First-principles data

Crystal & Symmetry & System & Method & Calculated band gap [eV] & observed \\
\hline
zinc-blende GaSb & - & - & HSE06 & 0.74 & band gap = 0.7 eV (ZnS type, 298 K) \\
TlSbO3 & P-31c & - & r2SCAN & 2.99 & - \\
MgInCl$_{3}$ & R$\bar{3}$, No. 148 & - & HSE06 & 3.49 & - \\
VBC & P$\bar{6}$m2, No. 187 & - & PBE & 0.00 & - \\
perovskite SrSnO$_{3}$ & Pnma, No. 62 & - & HSE06 & 3.53 & band gap = 3.9 eV (powder, 295 K, UV-Vis-NIR reflectance) \\
LaZnTl & P6$_{3}$mc, No. 186 & - & PBE & 0.00 & - \\
NaCl-type CaS & - & [001] axis strained by +2.4%, remaining dimensions unchanged & HSE06@PBE & 3.55 & unstrained CaS (Fm-3m): band gap = 4.41 eV \\
TlCuMnTe2 & I-4m2 & - & HSE06 & 1.07 & - \\